Calculated properties

Calculations on TaWIr₂ (Pmmm) with DFT (r2SCAN) yield a bare conduction-electron plasma energy Ep of 7.36 eV, a smallest eigenvalue of the unscreened plasma frequency tensor of 7.19 eV, an energy of the lowest plasmon mode of 14.30 eV, a solar absorptance of an opaque sample of 39 %, a VLT (10 nm film) of 16 % and a hyperbolic bandwidth of 0.00 eV.
With DFT (r2SCAN), we obtain for SrCuAu₂ (R3̄m) a Vzz at the Sr nucleus of -4.22 ×10²¹ V/m², an EFG asymmetry parameter η at the Sr site of 0.00, a magnitude of the Sr quadrupole coupling constant of 31.1 MHz, a highest ν_NQR(Sr) of 5.19 MHz, a Vzz at the Cu nucleus of 3.48 ×10²¹ V/m² and an EFG asymmetry parameter η at the Cu site of 0.00.
Experimentally, ThNi2Si2 (I4/mmm) has a volume of 15.87 Å³/atom (diffraction). Calculations on ThNi2Si2 (I4/mmm) with DFT (r2SCAN) yield an average volume per atom of 15.8 Å³/atom.
With DFT (r2SCAN), we obtain for La₂MoO₆ (I4̄2m) (pressure: 3 GPa) a median photon energy of the optical transitions of 8.313 eV.
With DFT (r2SCAN), we obtain for Sr₂BiMnS₅ (Cmc2₁) a Bi 6s orbital occupancy per atom of 1.9, a VBM-referenced center of mass of the occupied Bi 6s partial DOS of -10.05 eV, a Bi 6p orbital occupancy per atom of 2.2, a Mn 3d orbital occupancy per atom of 5.3, a VBM-referenced center of mass of the occupied Mn 3d partial DOS of -2.72 eV and a S 3p orbital occupancy per atom of 5.0.
Calculations on Ga substituting for Si adjacent to a missing Si atom (Ga_Si–v_Si) in 4H-silicon carbide with hybrid DFT (HSE06) (remark: Ga_Si–v_Si(-1) can rearrange into a lower defect; Ga_Si–v_Si can rearrange into a lower defect) yield a transition level ε(-2/-1) measured from the VBM of 1.71 eV and a transition level ε(-2/-1) measured down from the CBM of 1.43 eV.
Calculations on ilmenite-type MgGeO3 (R-3) with DFT (r2SCAN) yield a r2SCAN phonon thermal conductivity in the a direction at room temperature from Boltzmann transport theory of 18.24 W m-1 K-1, a r2SCAN lattice thermal conductivity κL in the b direction at room temperature from the phonon Boltzmann equation of 18.24 W m-1 K-1, a lattice thermal conductivity κL in the c direction at room temperature from the phonon BTE with the r2SCAN functional of 14.46 W m-1 K-1, a MFP below which phonons contribute 50% of κ_lat at room temperature (r²SCAN, BTE) of 68.4 nm, a lattice contribution to the thermal conductivity at room temperature (directional average, single isotope per element, r2SCAN + BTE) of 17.44 W m-1 K-1 and a four-phonon contribution to the total scattering rate of heat-carrying phonons at room temperature (BTE, r2SCAN) of 3.0 %.
Calculations on Pt₅Ag₄ (I4/mmm) with optB88-vdW (remark: doubtful: it includes the strain energy of another functional's geometry) yield an E_form of 0.02 eV/atom.
Calculations on Li₄Zn₃ (R3̄m) (R3̄m symmetry prior to optimization) with rMS-RPBEl (remark: doubtful: it includes the strain energy of another functional's geometry) yield an E_form of -0.13 eV/atom.
With DFT (r2SCAN), we obtain for Ca3AuAl3 (C2/m) a bare conduction-electron plasma energy Ep of 3.29 eV, a smallest eigenvalue of the unscreened plasma frequency tensor of 2.49 eV, an energy of the lowest plasmon mode of 11.84 eV, a LSPR quality factor −ε′/ε″ (λ = 633 nm) of 0.52, a solar absorptance of an opaque sample of 39 % and a VLT (10 nm film) of 35 %.
With DFT (r2SCAN), we obtain for TaNi3 (Pmmn) a real part of the dielectric constant at a wavelength of 633 nm of 11 and an ε2 at 633 nm of 27.
With MACE-MPA-0 (machine-learned potential), we obtain for Ti5C4N (Immm) (+0.75% biaxial strain in the (010) plane) an average volume per atom of 10.2 Å³/atom.
Calculations on Ti2HfMo2 (R-3m) with DFT (r2SCAN) yield an E_form of -0.10 eV/atom.
Calculations on Y₄HfAs₅ (I4/m) with DFT (r2SCAN) yield a density of states at the Fermi energy of 0.20 per eV per atom.
Calculations on Rb3KAg2Sb2 (Pm) with r2SCAN+rVV10 yield a shortest Ag–Sb distance of 2.69 Å, a shortest K–Sb distance of 3.63 Å, a shortest Rb–Sb distance of 3.64 Å, a shortest Rb–K distance of 3.66 Å and a closest Rb–Rb contact distance of 3.69 Å.
Calculations on CdScAsSe (R3m) with PBEsol0 yield a calculated band gap of 3.06 eV.
With DFT (r2SCAN), we obtain for Ag2CdGeTe4 (I-4) an average volume per atom of 32.3 Å³/atom.
Calculations on ScRuRh₂B (P4/mmm) with DFT (PBEsol) yield an E_form of -0.60 eV/atom.
Calculations on Tl5BiF8 (R-3m) with DFT (r2SCAN) yield an ab-plane hole mass of 1.4 m0 and a hole eff. mass (c direction) of 7.3 m0.
Calculations on Ti₂Zr₂S₇Se (P3m1) with HSE06+D3(BJ) yield an absorption edge at α = 10 μm⁻¹ of 1.774 eV, an optical reflectivity at a wavelength of 589 nm of 38.64 %, an index of refraction at 589 nm of 4.118, an absorption index k at 589 nm of 0.808, an index of refraction at 193 nm of 2.029 and an absorption index k at 193 nm of 1.836.
With DFT (r2SCAN), we obtain for Sc₂Ge₃ (Immm) a bulk modulus of 88 GPa.
Calculations on Lu₂S₃ (lutetium sulfide) (R3̄c) with r2SCAN + SOC yield a spin-orbit splitting energy Δ0 of the valence band of 0.13 eV, a spin-orbit-induced spin splitting in the valence band of 0.00 meV, a linear-in-k valence-band spin-splitting parameter of 0.00 eV Å, a spin splitting of the conduction band of 0.00 meV and a CB spin-splitting coefficient α of 0.00 eV Å.
Calculations on Co₄Ni (I4/m) with DFT (r2SCAN) yield an E_form of 0.01 eV/atom.
Calculations on C₄H₁₀N₈O₆Sr (P1̄) with r2SCAN+rVV10 yield an elastic stiffness constant C11 of 30.8 GPa, an elastic stiffness constant C12 of 27.4 GPa, an elastic stiffness constant C13 of 18.4 GPa, an elastic stiffness constant C22 of 59.5 GPa, an elastic stiffness constant C23 of 25.1 GPa and an elastic stiffness constant C33 of 108 GPa.